Simulation summary

Task: estimate the r2SCAN+rVV10 result for B₃Se in P3̄m1.
Answer: bulk modulus 48 GPa

Q: What does r2SCAN+rVV10 give for CuIn₂Te₄ in C2/m?
A: The bulk modulus is 30 GPa.

Task: estimate the r²SCAN result for Hf₃WAl₈ in R3m.
Answer: bulk modulus 139 GPa

As measured, Cu3Au (Pm-3m) has a bulk modulus of 152 GPa.
Q: What does HSE06+D3 give for L12 Cu₃Au?
A: The bulk modulus is 168 GPa.

Task: estimate the r²SCAN result for KNa₃Ta₄Si₈O₂₈ in P1.
Answer: bulk modulus 76 GPa

Task: estimate the r2SCAN+U result for MgNiCoF6 in P-31c.
Answer: bulk modulus 111 GPa

Task: estimate the r²SCAN result for Ba₂Pd₄AuGa₃ in P4̄m2.
Answer: bulk modulus 80 GPa

Q: What does r²SCAN give for PrAlO3 in R-3c?
A: The bulk modulus is 206 GPa.

Task: estimate the r²SCAN result for NbW₄Ir₅ in P4/mmm.
Answer: bulk modulus 340 GPa

Q: What does r²SCAN give for Hf5InSb3 in P63/mcm?
A: The bulk modulus is 120 GPa.

Q: What does r²SCAN give for RhInSn in Ima2?
A: The bulk modulus is 112 GPa.

Q: What does r²SCAN give for CaLaSi2 in Pmc21?
A: The bulk modulus is 64 GPa.